Calculated properties

We ran r²SCAN on monoclinic Pt2CuZn4 (P21/c, monoclinic) and found that its R at λ = 450 nm is 53 %, its R at λ = 550 nm is 59 %, its R at λ = 633 nm is 62 % and its R at λ = 650 nm is 64 %.
We ran revPBE on demicheleite-(Cl) (BiSCl) (Pnma) (remark: it relaxed far from the starting structure) and found that its lattice constant a is 8.200 Å, its lattice parameter b is 4.077 Å and its c-axis length is 13.189 Å. When BiSCl (Pnma) is measured, a = 7.75, b = 3.994, c = 9.976 Å (powder X-ray diffraction, on the paper's own axes).
We ran r2SCAN+rVV10 with HSE06 band edges on ML GaTe supported on ZrSiSe (remark: this method failed a lab check: a barrier's change between two contacts, against spectra) and found that its n-SBH is 1.34 eV and its p-SBH is 0.779 eV.
We ran r2SCAN+rVV10 on Pt2NiCuAl6 (P3m1) and found that its average volume per atom is 15.0 Å3/atom.